{"formula": "RbAlAs2O7", "sg": "P-1", "case": "p-type carriers", "xc": "HSE06 with spin–orbit coupling", "remark": "The holes are so heavy that they may hop rather than move in bands, which the calculation assumes", "Seebeck coefficient at 600 K (doping 1e+18 per cm³) [μV/K]": 765, "Seebeck coefficient at 600 K (doping 1e+19 per cm³) [μV/K]": 567, "Seebeck coefficient at 600 K (doping 1e+20 per cm³) [μV/K]": 368, "Seebeck coefficient at 600 K (doping 1e+21 per cm³) [μV/K]": 166}
{"formula": "titanite-type CaAlSiO4F", "case": "S_F center, in the growth limit that most favours this defect", "xc": "r²SCAN with HSE06 band edges", "remark": "further charges may be stable", "formation energy with Fermi level at valence band top (charge +1) [eV]": 2.39, "formation energy with Fermi level at valence band top (charge 0) [eV]": 4.92, "formation energy with Fermi level at valence band top (charge -1) [eV]": 7.83}
{"formula": "Cu2HgSnSe2Te2", "sg": "Fmm2", "xc": "HSE06", "volume [Å³/atom]": 27.7}
{"formula": "Mo7Cr", "sg": "R-3m", "case": "V_Mo (q = 0) center (site 1 of 3), 32-atom cell, Cr-rich growth conditions", "xc": "PBEsol", "remark": "doubtful", "formation energy [eV]": 3.02}
{"formula": "Ga3Bi2", "sg": "R-3c", "xc": "r²SCAN+rVV10", "nearest neighbours (Ga–Ga) [Å]": 2.85, "nearest neighbours (Ga–Bi) [Å]": 2.93}
{"formula": "Cs2Rb6Te3Se", "sg": "Fmm2", "xc": "HSE06", "computed band gap [eV]": 2.53}
{"formula": "NbCrFe", "sg": "Amm2", "xc": "r2SCAN", "electrons per atom (filled shells, Nb 4d)": 4.3, "band centre from the Fermi level (filled shells, Nb 4d) [eV]": -2.23, "electrons per atom (filled shells, Cr 3d)": 5.2, "band centre from the Fermi level (filled shells, Cr 3d) [eV]": -1.98, "electrons per atom (filled shells, Fe 3d)": 6.7, "band centre from the Fermi level (filled shells, Fe 3d) [eV]": -2.75}
{"formula": "ZrGeTe4", "sg": "Cmc21", "xc": "r²SCAN with spin–orbit coupling", "remark": "The undoped crystal's own electrons and holes change the coefficient by 10 μV/K or more up to 10¹⁹ per cm³ at 600 K and up to 10¹⁹ at 900 K, and the second set's often at heavier doping and lower temperature too. Those values, of which some even have their sign reversed, hang on the gap, and on giving electrons and holes the same relaxation time. r2SCAN usually makes a gap too narrow. HSE06 gives these bands a gap of 0.62 eV", "undoped conductivity over relaxation time (a, 300 K) [×10¹⁸ per Ω m s]": 0.00090, "undoped conductivity over relaxation time (a, 600 K) [×10¹⁸ per Ω m s]": 0.12, "undoped conductivity over relaxation time (a, 900 K) [×10¹⁸ per Ω m s]": 0.88, "undoped conductivity over relaxation time (b, 300 K) [×10¹⁸ per Ω m s]": 0.00054, "undoped conductivity over relaxation time (b, 600 K) [×10¹⁸ per Ω m s]": 0.060, "undoped conductivity over relaxation time (b, 900 K) [×10¹⁸ per Ω m s]": 0.35}
{"formula": "hexagonal GeO2", "case": "Y_Ge-Si_Ge complex", "xc": "HSE06", "remark": "Si_Ge–Y_Ge can rearrange into a lower defect; the host may rearrange around Si_Ge–Y_Ge(+1); another spin is within 0.1 eV", "net spin moment (charge +1) [μB]": 2}
{"formula": "Ca2Al3Ge", "sg": "R-3m", "xc": "r2SCAN", "plasma frequency [eV]": 4.87, "rms Fermi velocity [×10⁵ m/s]": 6.85, "resistivity times mean free path [×10⁻¹⁶ Ω m²]": 15.2, "lowest plasma frequency [eV]": 4.65, "highest plasma frequency [eV]": 4.97, "resistivity times mean free path along best axis [×10⁻¹⁶ Ω m²]": 14.8}
{"formula": "H-LaBO3", "case": "Cl_O center, Wyckoff 2e, x = 0.83, y = 0.25, z = 0.88", "xc": "r²SCAN with HSE06 band edges", "unpaired electrons (charge +1)": 0.00, "unpaired electrons (charge 0)": 1, "unpaired electrons (charge -1)": 0.00}
{"formula": "Li8CrS6", "sg": "P63cm", "xc": "r2SCAN", "effective density of valence states at 300 K [per cm³]": 1.1e+20, "distance to the next valence band of its spin [eV]": 0.02, "distance to the valence top of the other spin [eV]": 0.56}
{"formula": "HfPN3", "sg": "C2/c", "xc": "r2SCAN", "shear modulus [GPa]": 119, "Young's modulus [GPa]": 301, "Poisson ratio": 0.27, "density [g/cm³]": 7.72, "hydrostatic bulk modulus [GPa]": 208, "universal anisotropy index": 1.0}
{"formula": "Bi16O25", "sg": "I-42m", "xc": "r2SCAN", "mean Bader charge (Bi) [e]": 1.92, "mean Bader charge (O) [e]": -1.23}
{"formula": "Hf2ZrC3", "sg": "P-3m1", "case": "V_Hf (q = 0) center, Hf-rich growth conditions", "xc": "r2SCAN", "unrelaxed formation energy [eV]": 10.59, "change of net moment [μB]": 0.0}
{"formula": "Zr3NiIr2Zn2In", "sg": "Amm2", "xc": "r2SCAN", "mean Bader basin volume (Zr) [Å³]": 13.7, "mean Bader basin volume (Ni) [Å³]": 15.7, "mean Bader basin volume (Ir) [Å³]": 24.2, "mean Bader basin volume (Zn) [Å³]": 15.0, "mean Bader basin volume (In) [Å³]": 19.4}
{"formula": "Co3Ge", "sg": "P63/mmc", "xc": "r2SCAN", "volume [Å³/atom]": 11.3}
{"formula": "CaMgAg4", "sg": "P6/mmm", "xc": "r2SCAN", "unscreened plasma energy of free electrons [eV]": 7.10, "least unscreened plasma energy over polarisations [eV]": 5.64, "lowest plasmon [eV]": 8.37, "plasmonic quality −ε1/ε2 at 633 nm": 2.1, "sunlight absorbed by an opaque piece [%]": 17, "daylight through a 10 nm film [%]": 41}
{"formula": "Cr2GaC MAX phase", "sg": "P63/mmc", "case": "(0001) in-plane biaxial strain of -3%", "xc": "PBEsol", "reflectance at 589 nm [%]": 45.44, "refractive index at 589 nm": 4.276, "extinction coefficient at 589 nm": 1.874, "refractive index at 193 nm": 1.725, "extinction coefficient at 193 nm": 3.403}
{"formula": "rhombohedral BaTiO3", "case": "Cr_i center", "xc": "DD-RSH-CAM", "transition level above valence band (+3/+2) [eV]": 2.08, "transition level below conduction band (+3/+2) [eV]": 3.14}
{"formula": "scheelite-type CaMoO4", "xc": "vdW-DF-cx", "computed band gap [eV]": 3.58, "experimental value": "band gap = 3.87 eV (powder, optical band gap)"}
{"formula": "MnPS4", "sg": "C2/m", "case": "at 300 K", "xc": "r²SCAN+rVV10", "remark": "metallic, and in good metals electrons carry most of the heat; the lattice part leaves out scattering by electrons, so may be too high", "lattice thermal conductivity [W/(m K)]": 21, "isotopically pure lattice thermal conductivity [W/(m K)]": 21, "lattice thermal conductivity in 100 nm grains [W/(m K)]": 13, "lattice thermal diffusivity [mm²/s]": 10, "isochoric heat capacity [MJ/(m³ K)]": 2.00, "heat capacity weighted anharmonic linewidth percent of frequency": 1.2}
{"formula": "C7H8N4S", "sg": "P21", "case": "at p = 2 GPa", "xc": "LDA", "computed smallest direct gap [eV]": 2.509}
{"formula": "W3MnB4", "sg": "Pmm2", "xc": "r2SCAN", "volume [Å³/atom]": 9.9}
{"formula": "Sr3Zr2O7", "sg": "I4/mmm", "xc": "r2SCAN", "volume [Å³/atom]": 14.9}
{"formula": "L10 NbIr (101)/perovskite GdScO3 (110)", "xc": "r²SCAN+rVV10", "shortest distance across [Å]": 1.99, "interface dipole [eV]": 2.44}
{"formula": "BiSc3O6", "sg": "Pcca", "xc": "r²SCAN+rVV10", "density [g/cm³]": 5.62, "energy above competing phases [meV/atom]": 70, "cohesive energy [eV/atom]": 6.43}
{"formula": "W6AgSe8", "sg": "R-3", "case": "on the lattice of Cr6AgSe8", "xc": "r2SCAN", "density of states within about 0.4 eV of the Fermi level [states/eV per atom]": 0.492, "shear modulus (Hill average) [GPa]": 38.26, "Young's modulus (Hill average) [GPa]": 105.2, "elastic constant C11 [GPa]": 170.0, "elastic constant C12 [GPa]": 99.72, "elastic constant C13 [GPa]": 113.8}
{"formula": "Ge2Si3C5", "sg": "Imm2", "case": "V_Si (q = 0) center (site 1 of 3), calculated in a cell of 50 atoms", "xc": "HSE06", "density of states within about 0.4 eV of the Fermi level [states/eV per atom]": 0.110}
{"formula": "Sr6ScGa(BO3)6", "sg": "R-3", "xc": "r2SCAN", "hole mass (in the ab plane) [m_e]": 17, "hole mass (along c) [m_e]": 26}
{"formula": "Ag2InAlSe4", "sg": "I-4", "case": "free carriers (electrons)", "xc": "r²SCAN with spin–orbit coupling", "Seebeck coefficient at 300 K (doping 1e+18 per cm³) [μV/K]": -236, "Seebeck coefficient at 300 K (doping 1e+19 per cm³) [μV/K]": -84, "Seebeck coefficient at 300 K (doping 1e+20 per cm³) [μV/K]": -24}
{"formula": "Bi25FeO39", "sg": "P1", "xc": "r²SCAN+U", "energy above hull [meV/atom]": 5, "density [g/cm³]": 9.12, "formation energy with spin-orbit coupling [eV/atom]": -1.218, "experimental value": "Bi25FeO39 (I23): formation enthalpy = -7701 kJ/mol (298.15 K, solution calorimetry)"}